DFT results

Q: What does GGA-PBEsol give for Ag₂ZnBr₄ (Fd3̄m, no. 227)?
A: The V/N is 25.5 Å^3/atom.

Task: estimate the GGA-PBEsol result for MoRuSi (F-43m).
Answer: V/N 15.9 Å^3/atom

Q: What does GGA-PBE give for LiCo3B2 (P6/mmm)?
A: The V/N is 10.1 Å^3/atom.

Task: estimate the SevenNet-l3i5 (machine-learned potential) result for breithauptite (NiSb).
Answer: V/N 17.5 Å^3/atom
In experiments on NiSb (P63/mmc), the volume is 17.28 Å³/atom (diffraction).